TlSe-type InTlTe₂ (I4/mcm) by DFT (LDA) (remark: doubtful: the gap is so narrow that the bands may be crossed or inverted) → computed minimum vertical band gap 0.371 eV
Ti₂SiO₆ (C2) by GW (G0W0 from PBE) → computed minimum vertical band gap 6.345 eV
YAlN2 (P3m1), -3% biaxial strain in the (0001) plane by HSE06@PBE → computed minimum vertical band gap 3.843 eV
SnCs₂Br₃I₃ (Fmm2) by MS2 → computed minimum vertical band gap 0.735 eV [observed: SnCs2Br3I3 (cubic, Fm-3m): band gap = 1.43 eV]
WTe₂, nanosheet, parallel-stacked bilayer with Te in the hollow position by rev-vdW-DF2 → computed minimum vertical band gap 1.056 eV
ZnCdS₂ (P3m1) by r2SCAN+D3(BJ) → computed minimum vertical band gap 1.913 eV
rock-salt MgSe (Fm-3m) by GW (G0W0 from PBE) → computed minimum vertical band gap 3.890 eV [observed: MgSe (zinc blende, F-43m): band gap = 4.05 eV (300 K)]
zinc-blende CdS, +2% equibiaxial strain in (111), other strain components zero by DFT-r2SCAN → computed minimum vertical band gap 1.420 eV [observed: unstrained CdS (sphalerite, F-43m): band gap = 2.42 eV (298 K)]
YSc2In2N5 (Imm2), +2% biaxial strain in the (001) plane by DFT-HSE06 → computed minimum vertical band gap 2.166 eV
Mo₄WS₁₀ (Cm) by GLLB-SC → computed minimum vertical band gap 1.673 eV [observed: Mo0.8W0.2S2 (alloy, P63/mmc): optical gap = 1.82 eV (monolayer, PL emission energy, photoluminescence)]
MoW₂O₉ (Cmmm), biaxially strained by +2% in the (010) plane by HSE06@PBE → computed minimum vertical band gap 2.479 eV
ZrSe₂ (P2₁/c) by r2SCAN+D3(BJ) → computed minimum vertical band gap 1.008 eV [observed: ZrSe2 (P-3m1): smallest direct gap = 1.61 eV]
Ga2Al2PAs3 (P-4m2), +0.5% biaxial strain in the (001) plane by HSE06@PBE → computed minimum vertical band gap 1.913 eV
ZnMgO₂ (P3m1), biaxially strained by +1% in the (0001) plane by HSE06@PBE → computed minimum vertical band gap 3.584 eV [observed: ZnMgO2 (alloy, P63mc): band gap = 4.5 eV (film)]
cubic TaKO₃, +2.4% equibiaxial strain in (001), other strain components zero by DFT-PBE → computed minimum vertical band gap 2.599 eV [observed: unstrained TaKO3 (Pm-3m): smallest direct gap = 4.15 eV (295 K, spectroscopic ellipsometry)]
Ta₂ScYO₈ (C2), +1.5% equibiaxial strain in (001), other strain components zero by DFT-PBE → computed minimum vertical band gap 3.893 eV
2H-SiC (P63mc), -2.25% biaxial strain in the (10-10) plane, other dimensions held by GFN1-xTB (tight binding) → computed minimum vertical band gap 4.301 eV [observed: unstrained SiC (cubic, F-43m): smallest direct gap = 6.0 eV (300 K)]
HfSiO₄ (Cmmm) by HSE06@PBE → computed minimum vertical band gap 3.818 eV
CdCl2-type CdBr₂, +2.4% equibiaxial strain in (0001), other strain components zero by HSE06@PBE → computed minimum vertical band gap 3.752 eV [observed: unstrained CdBr2 (R-3m): band gap = 4.5 eV]
BiSnSbS₄, nanosheet, bilayer, 180° twist, S on top of S by PBE0@PBE → computed minimum vertical band gap 1.659 eV
vacancy-ordered double perovskite SnCs₂Br₆ by HSE06@PBE → computed minimum vertical band gap 2.463 eV
B20 OsSi by DFT-PBEsol → computed minimum vertical band gap 0.557 eV [observed: band gap = 0.34 eV (cubic FeSi type, 300 K)]
Zn2SSe (P-4m2), +4.5% biaxial strain in the (001) plane, other dimensions held by PBE0@PBE → computed minimum vertical band gap 3.055 eV
BN (Fmm2), biaxially strained by -1% in the (010) plane by vdW-DF-cx → computed minimum vertical band gap 4.477 eV [observed: BN (hexagonal layered, P63/mmc): smallest direct gap = 6.36 eV (film, 300 K, photocurrent excitation spectroscopy)]